| compound | space group | system | experiment | theory | volume [Å³/atom] |
|---|---|---|---|---|---|
| Ta2MoSi6 | No. 21 | - | - | MS-B86bl | 14.1 |
| K2Zn2MnS4 | No. 12 | - | - | r²SCAN | 22.2 |
| VB | No. 141 | - | VB (Cmcm): volume 9.16 Å³/atom (295 K, diffraction) | r²SCAN | 9.0 |
| Ba7Ti2Ta4O21 | No. 166 | - | - | r²SCAN | 14.0 |
| α′-CoFe | - | +2.4% isotropic strain within the (110) plane | unstrained CoFe (Pm-3m): volume 11.66 Å³/atom (diffraction) | r²SCAN+rVV10 | 11.7 |
| BaCaTiO4 | No. 11 | - | - | r²SCAN | 16.8 |
| Sc4AsSe4 | C2/m | - | - | HSE | 22.3 |
| KTaMoO6 | No. 143 | - | - | r²SCAN | 15.6 |